DFT results

Within LDA, tetragonal PTO (P4mm) is found to have a calculated band gap of 1.56 eV.

Within LDA, Heusler GaRu2Ta is found to have a calculated band gap of 0.00 eV.

Within r2SCAN, VTlO2F2 (Pmc21) is found to have a calculated band gap of 2.22 eV.

Within HSE06, Cu2SrTe2 (P-3m1) is found to have a calculated band gap of 1.77 eV.

Within r2SCAN, Mn2RuAl2 (I4/mmm) is found to have a calculated band gap of 0.00 eV.

Within GW (G0W0@PBE), AgAlS2 (silver aluminium sulfide) (P3m1) (+0.75% strain applied along the [0001] axis) is found to have a calculated band gap of 2.75 eV. Experiment gives unstrained AgAlS2 (I-42d) a band gap of 3.13 eV (single crystal, room-temperature gap).

Nb3RbO4F2 (C2) was studied in r2SCAN, where its calculated band gap equals 1.40 eV.

Within DD-r2SCANH with spin-orbit coupling, TaLuPbSrO6 (R3) is found to have a calculated band gap of 4.64 eV.

TlTcO4 (thallium pertechnetate) (Pnma) was studied in HSE06, where its calculated band gap equals 3.31 eV.

Within HSE06, SnAg2BaS4 (I222) is found to have a calculated band gap of 1.39 eV. When SnAg2BaS4 (I222) is measured, the band gap is 1.77 eV (orthorhombic, single crystal).

Within HSE06@PBE, CaCN2 (calcium cyanamide) (R-3m) ((0001) biaxial strain, ε = +1.6%) is found to have a calculated band gap of 4.67 eV.

Within PBEsol, BaS3 (barium trisulfide) (P-421m) ((110) biaxial strain, ε = -2%) is found to have a calculated band gap of 1.24 eV. As measured, BaS3 (P-421m) has a band gap of 2.51 eV (nanostructure, diffuse reflectance).

ZnNdAsO (P4/nmm) was studied in HSE06 (remark: 4f levels left out), where its calculated band gap equals 1.50 eV. In the lab, ZnNdAsO (P4/nmm) shows a band gap of 1.9 eV (optical).

Within HSE06, AgTe3I (Pmna) is found to have a calculated band gap of 1.55 eV.

Within DD-r2SCANH with spin-orbit coupling, In2CuSe3I (P1) is found to have a calculated band gap of 1.60 eV.

Within r2SCAN+rVV10, GeO2 (germania) (I-4m2) is found to have a calculated band gap of 4.46 eV. In the lab, GeO2 (amorphous) shows an optical gap of 5.63 eV.